With r²SCAN, we obtain for SnPO<sub>3</sub>F [R3, No. 146] an E<sub>f</sub> of -2.20 eV/atom.

When CsH (Fm-3m) is measured, the band gap is 4.4 eV (at zero pressure). With DD-RSH-CAM with spin-orbit coupling, we obtain for rock salt CsH a calculated electronic band gap of 4.74 eV.

With r²SCAN, we obtain for Y<sub>2</sub>ThRh<sub>9</sub>H<sub>3</sub> [P-3m1, No. 164] a r2SCAN square-wire resistivity ρ (w = 8 nm, T = 300 K) of 32.6 μΩ·cm.

Calculations on GaBP<sub>2</sub> [P3m1, No. 156] with HSE06@PBE yield a calculated electronic band gap of 1.01 eV.

With r2SCAN+D4, we obtain for UOI [P4/nmm] an E<sub>f</sub> of -2.52 eV/atom.

Calculations on CsCd4As3 [P4/mmm] with r²SCAN yield a density of 5.97 g/cm^3, an energy above the convex hull of competing phases of -18 meV atom⁻¹ and a cohesion energy of 2.06 eV/atom.

In the lab, FeO (Fm-3m) shows an ordered moment of 4.03 μB (for Fe, for the composition Fe₀.₉₉O, at 8 K, by neutron diffraction, on a powder). Calculations on FeO [C2/m, No. 12] with r2SCAN+U yield a maximum local moment m<sub>max</sub> of 3.34 Bohr magnetons, a volume magnetization μ<sub>0M</sub> of 0.00 T and an energy by which FM order is favored over the best competing order of -56 meV per magnetic atom.

Calculations on Ta<sub>2</sub>WB<sub>6</sub> [P6/mmm, No. 191] with rev-vdW-DF2 yield a density of 12.46 g/cm^3, an energy above the convex hull of competing phases of 90 meV atom⁻¹ and an electronic DOS g(E<sub>F</sub>) of 0.40 per eV per atom.

As measured, unstrained CdS (cubic, F-43m) has a density of 4.82 g/cm³. As measured, unstrained CdS (zincblende, F-43m) has a = 5.82 Å (300 K). With PBEsol, we obtain for hawleyite (CdS) (-1.5% biaxial strain parallel to (111)) an a-axis lattice constant of 5.803 Å, a density of 4.913 g/cm^3, a nearest-neighbor distance averaged over all atoms of 2.512 Å, a shortest Cd–X distance (X in the first shell) of 2.512 Å, a longest Cd–X distance (X = first-shell neighbor) of 2.516 Å and an out-of-plane strain ε<sub>⊥</sub> for the (111) orientation of 1.354 %.

With r²SCAN, we obtain for EuIr<sub>5</sub> [P6/mmm, No. 191] a bulk elastic modulus of 235 GPa.

With Boltzmann equation in PET-MAD, on a structure that the potential relaxed and DFT didn't, we obtain for CsNa<sub>2</sub>AuO<sub>2</sub> [Pnnm, No. 58] (temperature: 300) a Tr(κ<sub>L</sub>)/3 at 300 K (BTE, ML interatomic potential) of 1.64 W/mK, a phonon thermal conductivity in the direction of highest conductivity at 300 K from Boltzmann transport calculations with an ML potential of 1.96 W/mK, a MLIP-BTE phonon thermal conductivity at 300 K, minimised over all directions of 1.25 W/mK, a ratio of maximum to minimum directional lattice thermal conductivity at 300 K from the Boltzmann transport equation with a machine learning interatomic potential of 1.57, an average isotopically pure lattice thermal conductivity at 300 K (BTE, machine-learning potential) of 1.64 W/mK and an average phonon linewidth-to-frequency ratio at 300 K from the Boltzmann transport equation with a machine-learned interatomic potential of 3.9 %.

Calculations on NaTaW2S6 [P-62m] (temperature: 300) with r²SCAN yield a maximum directional lattice thermal conductivity at 300 K from the Boltzmann transport equation with r2SCAN of 19.14 W/mK, a lattice thermal conductivity along the least conductive direction at 300 K (r2SCAN) of 0.79 W/mK, a lattice thermal conductivity anisotropy κ<sub>max</sub>/κ<sub>min</sub> at 300 K (r2SCAN) of 24.1, a lattice contribution to the thermal conductivity at 300 K (directional average, single isotope per element, r2SCAN + BTE) of 13.46 W/mK, a mode-averaged phonon linewidth normalized by frequency at 300 K with the r2SCAN meta-GGA of 0.7 % and an off-diagonal share of the lattice thermal conductivity at 300 K from r2SCAN Boltzmann transport of 1 %.

Calculations on SrS2 [I4/mcm] with r²SCAN yield a m<sub>h</sub>* along the heaviest direction of 2.45 m_e, an energy separation between the highest and second-highest valence bands at the VBM k-point of 1.20 eV, a minimum interband spacing to the next-higher band over near-edge electron states of 0.53 eV, a minimum VB1–VB2 splitting over states near the VBM of 1.09 eV, a magnitude of the exchange splitting of the conduction band edge of 0.00 eV and an abs(E<sub>v</sub>↑ − E<sub>v</sub>↓) of 0.00 eV.

Calculations on AgAsO<sub>3</sub> [R-3, No. 148] with Slack's formula on r2SCAN's elastic constants yield a phonon thermal conductivity at T = 300 K (Slack model) of 0.9 W/mK.

With r²SCAN, we obtain for TiNbC<sub>2</sub> [P-3m1, No. 164] a density of electronic states g(E) within roughly 0.2 eV on either side of the Fermi level of 0.327 states/eV per atom and a mean Fermi velocity ⟨v<sub>F</sub>⟩ of 5.216 10⁵ m/s.

Calculations on BaAuSn [P-62m] with PBE yield an E<sub>f</sub> of -0.68 eV/atom.

With r²SCAN, we obtain for Li4BeAl3 [P-4m2] an atomic volume of 14.5 Å3/atom.

With PET-OMAD-S (machine-learned potential), we obtain for α-Ti [P63/mmc] a frequency of the lowest Γ-point optical mode (negative values denote imaginary frequencies) of 135.9 cm-1.

Experiment gives RbAu (CsCl type, Pm-3m) a density of 6.78 g/cm³. Calculations on RbAu [P-4m2, No. 115] with r²SCAN yield a density of 6.42 g/cm^3, an energy above the convex hull of competing phases of 44 meV atom⁻¹, a cohesion energy of 2.37 eV/atom and an electronic DOS g(E<sub>F</sub>) of 0.24 per eV per atom.

Calculations on VCrRh<sub>6</sub> [P4/mmm, No. 123] with r²SCAN yield a maximum local moment m<sub>max</sub> of 2.65 Bohr magnetons, a volume magnetization μ<sub>0M</sub> of 0.19 T, a magnitude of the spin polarization at the Fermi level of 28 % and an energy by which FM order is favored over the best competing order of 23 meV per magnetic atom.

With PBE, we obtain for Y<sub>2</sub>IrCd [Fm-3m, No. 225] an atomic volume of 22.7 Å3/atom.

Calculations on ErVO<sub>4</sub> [I4<sub>1</sub>/amd, No. 141] with r²SCAN (remark: 4f levels left out) yield a calculated smallest valence-to-conduction band separation at the same k-point of 3.33 eV.

Calculations on P<sub>C</sub> (7-fold site) in tongbaite (Cr<sub>3</sub>C<sub>2</sub>) (12.5% P doping) with PBE yield a density of electronic states g(E) within roughly 0.4 eV on either side of the Fermi level of 0.774 states/eV per atom.

Calculations on WSTe [F-43m, No. 216] with PBEsol (remark: without LO-TO splitting) yield a maximum zone-center phonon frequency (no LO-TO splitting) of 419 cm-1.